Computed values

- tetragonal CrRh₆Ga (space group #123): r²SCAN net moment 0.00 μB per atom
- monoclinic BaSr₂I₆ (space group #12): r2SCAN+rVV10 mean Bader charge (Ba) 1.50 e, mean Bader charge (Sr) 1.55 e, mean Bader charge (I) -0.77 e
- orthorhombic LaHf₂F₁₁ (space group #72): r2SCAN+rVV10 density 5.42 g/cm³, energy above competing phases 35 meV/atom, cohesive energy 6.16 eV/atom
- trigonal Eu₃P₆O₆N₈ (space group #147): r²SCAN magnetisation 0.88 T
- tetragonal NdSmO₂Cl₂ (space group #99): r²SCAN nearest neighbours (Sm–O) 2.31 Å, nearest neighbours (Nd–O) 2.34 Å, nearest neighbours (Nd–Cl) 3.08 Å, nearest neighbours (Sm–Cl) 3.09 Å
- tetragonal NaInGeTe₄ (space group #82): r2SCAN+rVV10 mean electron mass 0.40 electron masses
- monoclinic Ba₂ThUS₆ (space group #14): r2SCAN+rVV10 energy above hull 37 meV/atom, cohesive energy 5.77 eV/atom, density 5.39 g/cm³, formation energy with spin-orbit coupling -2.242 eV/atom
- CuAu-type NiPt, [001], [100] shear strain component = +4.5%: LDA density of states within about 0.2 eV of the Fermi level 1.796 states/eV per atom, mean Fermi velocity 2.909 10⁵ m/s, spin polarisation near the Fermi level -21.72 %, largest spin moment on one atom 0.415 μB, energy relative to the unstrained cell 10.99 meV/atom, shear stress 6.075 GPa [measured: unstrained Ni0.5Pt0.5 (alloy, Fm-3m): ordered moment = 0.28 μB (for Ni, magnetic diffuse neutron scattering)]